Simulation summary

LaYSe3 (space group Fdd2) by DFT-HSE06 -> density 4.810 g/cm³, mean distance to the nearest neighbour 2.893 Å, lattice constant a 8.542 Å, lattice constant b 11.88 Å, lattice constant c 25.30 Å, mean distance from La to its 6 nearest neighbours 2.988 Å
ScZn2 (space group P6/mmm), -1% biaxial strain in the (0001) plane by DFT-PBEsol -> calculated band gap 0.00 eV
Ba4PtAg2 (space group C2/m) by DFT-r2SCAN -> nearest neighbours (Ag–Ag) 2.87 Å, nearest neighbours (Ba–Pt) 3.13 Å
Ba2CaIn2P4 (space group C2/m), at 300 K by r2SCAN+rVV10 -> lattice thermal conductivity within one 100 nm grain (a) 1.3 W/(m K), lattice thermal conductivity within one 100 nm grain (b) 2.5 W/(m K), lattice thermal conductivity within one 100 nm grain (c) 1.1 W/(m K)
aluminate sodalite Cd4Al6O12S by DFT-r2SCAN -> rms displacement along one axis at 0 K (Cd) 0.040 Å, rms displacement along one axis at 0 K (Al) 0.044 Å, rms displacement along one axis at 0 K (O) 0.058 Å, rms displacement along one axis at 0 K (S) 0.051 Å
amorphous SiO2, Ni on Si's site by DFT-HSE06 (remark: this method missed its lab check; a learned potential made the glass; HSE06 spreads holes too much in silica) -> standard deviation over sites of the vertical level above valence band (charge -1 to 0) 0.06 eV, standard deviation over sites of the vertical level above valence band (charge -1 to -2) 0.10 eV, standard deviation over sites of the vertical level above valence band (charge -2 to -1) 0.06 eV
Mg6TiO8 (space group Fm-3m), nitrogen incorporated on the oxygen sublattice, site 24e at 0.23 0 0, in the growth that favours it most by r2SCAN with HSE06 band edges -> formation energy with Fermi level at valence band top (charge +3) 1.25 eV, formation energy with Fermi level at valence band top (charge +2) 1.08 eV, formation energy with Fermi level at valence band top (charge +1) 1.62 eV, formation energy with Fermi level at valence band top (charge 0) 2.89 eV, formation energy with Fermi level at valence band top (charge -1) 5.18 eV
HfBr (space group R-3m) by r2SCAN+D4 -> magnetic moment 0.00 μB/atom
Mg2Zn3O5 (space group I4/mmm) by DFT-HSE06 (remark: doubtful: it includes the strain energy of another functional's geometry) -> formation energy -1.97 eV/atom
Au5In2 (space group Cccm) by DFT-r2SCAN -> density of states within about 0.4 eV of the Fermi level 0.299 states/eV per atom
NaInAsH (space group P63mc) by DFT (LDA) -> bulk modulus 32 GPa
CaAl2Se4 (space group I422) by PET-OMAD-S (machine-learned potential) -> formation energy -1.17 eV/atom
Sr4PSe2Cl (space group I4/mmm) by r2SCAN+rVV10 -> energy above hull 4 meV/atom, cohesive energy 4.44 eV/atom, density 4.00 g/cm³
C18H8CuF4N2O4 (space group P-1) by r2SCAN+rVV10 -> electrons per atom (filled shells, N 2p) 3.5, band centre from the valence band top (filled shells, N 2p) -5.15 eV, electrons per atom (filled shells, H 1s) 0.7, band centre from the valence band top (filled shells, H 1s) -6.32 eV, electrons per atom (filled shells, Cu 3d) 9.3, band centre from the valence band top (filled shells, Cu 3d) -2.12 eV
La2HfO5 (space group C2/c) by DFT-r2SCAN -> elastic constant (C44) 85.0 GPa, elastic constant (C55) 62.3 GPa, elastic constant (C66) 43.8 GPa, elastic constant (C15) -0.7 GPa, elastic constant (C25) -9.7 GPa, elastic constant (C35) -18.4 GPa
NbAs (space group Pmmn) by DFT-PBEsol -> volume 17.0 Å³/atom [experimental value: NbAs (I41md): volume 17.39 Å³/atom (diffraction)]
LaPd2Ag (space group R-3m) by DFT-r2SCAN -> permittivity at 633 nm (ε1) 0.66, permittivity at 633 nm (ε2) 14
IrCuZnGa (space group I-4m2), +1.2% biaxial strain in the (001) plane by DFT-r2SCAN -> density of states within about 0.2 eV of the Fermi level 0.310 states/eV per atom, mean Fermi velocity 7.505 10⁵ m/s, energy relative to the unstrained cell 1.630 meV/atom, mean in-plane stress, positive in tension 1.550 GPa
Ni4PdPt3 (space group P4/mmm) by DFT-r2SCAN -> plasma frequency 6.05 eV, rms Fermi velocity 4.56 ×10⁵ m/s, resistivity times mean free path 7.34 ×10⁻¹⁶ Ω m², lowest plasma frequency 5.84 eV, highest plasma frequency 6.45 eV, resistivity times mean free path along best axis 6.48 ×10⁻¹⁶ Ω m²
NbMoS4 (space group Pm) by DFT-HSE06 -> calculated least direct gap 0.74 eV
LiLuPtGe (space group F-43m) by DFT-PBEsol (remark: without LO-TO splitting) -> highest zone-center phonon 351 cm-1
LaRuZnB2 (space group I-4m2) by DFT-HSE06 -> density of states within about 0.2 eV of the Fermi level 0.514 states/eV per atom, shear modulus (Hill average) 69.84 GPa, Young's modulus (Hill average) 175.8 GPa, elastic constant C11 235.8 GPa, elastic constant C12 90.42 GPa, elastic constant C13 70.78 GPa
Na2PtI6 (space group R-3) by PET-OMat-S+D3(BJ) (machine-learned potential) (remark: without LO-TO splitting) -> highest zone-center phonon 174 cm-1
Ge2SSe3 (space group Cm), -1.2% biaxial strain in the (001) plane by r2SCAN+D3(BJ) -> volume 27.9 Å³/atom